Calculated properties

## orthorhombic Ce2Cl5O2 in Cmmm, orthorhombic
PBEsol+D3(BJ)-ATM results
mean atomic volume: 25.4 A^3/atom

## Pt2Ag4Zn in I4/mmm
r2SCAN results
mean atomic volume: 16.0 A^3/atom

## hexagonal EuGaGe in P63/mmc, hexagonal
PBEsol results
mean atomic volume: 21.8 A^3/atom
expt.: volume = 23.68 Å³/atom (292 K, diffraction)

## orthorhombic BMgO5V2 in Pbam, orthorhombic
r2SCAN+U results
mean atomic volume: 9.7 A^3/atom

## tetragonal PbTa3 in P4/mmm, tetragonal
r2SCAN results
mean atomic volume: 19.2 A^3/atom

## orthorhombic As4PdSr3 in Immm, orthorhombic, -1.2% (001) biaxial strain
SOGGA results
mean atomic volume: 25.9 A^3/atom

## Ag2HgGeSe4 in I-42m
PET-OMAD-S (machine-learned potential) results
mean atomic volume: 25.8 A^3/atom

## hexagonal ClN3O3Ru in P63mc, hexagonal
HSE06+D3 results
mean atomic volume: 18.0 A^3/atom

## cubic PoY in Fm-3m, cubic
r2SCAN results
mean atomic volume: 31.8 A^3/atom
expt.: volume = 30.53 Å³/atom (diffraction)

## CaIrCoSi2 in F222, F222 order
PBEsol results
mean atomic volume: 15.6 A^3/atom

## L1₁-ordered CuPt, +3% (11-20) biaxial strain
HSE06 results
mean atomic volume: 14.3 A^3/atom

## W2Co3Ag3 in Amm2, at 2.5 GPa
MS1 results
mean atomic volume: 13.9 A^3/atom

## orthorhombic CuPd14Sb in Amm2, orthorhombic
r2SCAN results
mean atomic volume: 15.1 A^3/atom

## hexagonal CuTe4Zr5 in P-6m2, hexagonal
r2SCAN+rVV10 results
mean atomic volume: 23.0 A^3/atom

## tetragonal Al4C5Nb in I4/m, tetragonal
SevenNet-l3i5 (machine-learned potential) results
mean atomic volume: 10.2 A^3/atom

## tetragonal EuHNiP in P4/nmm, tetragonal
r2SCAN results
mean atomic volume: 14.8 A^3/atom

## trigonal Cs2La2OSe3 in P3m1, trigonal
r2SCAN results
mean atomic volume: 31.6 A^3/atom

## Pt6SbAsTe2 in R3m
r2SCAN+D4 results
mean atomic volume: 20.1 A^3/atom

## SnSi9 in I-4
r2SCAN results
mean atomic volume: 21.4 A^3/atom

## SrTi2H6 in I41md
r2SCAN results
mean atomic volume: 9.6 A^3/atom

## rhombohedral Al3In2P2Sb3 in R3m, rhombohedral, under 2 GPa
mBEEF results
mean atomic volume: 26.9 A^3/atom

## orthorhombic Au2O6Ru in Ccce, orthorhombic
r2SCAN results
mean atomic volume: 13.9 A^3/atom

## hexagonal CuZnZr in P63/mmc, hexagonal
r2SCAN results
mean atomic volume: 15.8 A^3/atom

## triclinic CrMoTa4Ti4 in P-1, triclinic, -2.4% (001) biaxial strain
HSE06 results
mean atomic volume: 16.2 A^3/atom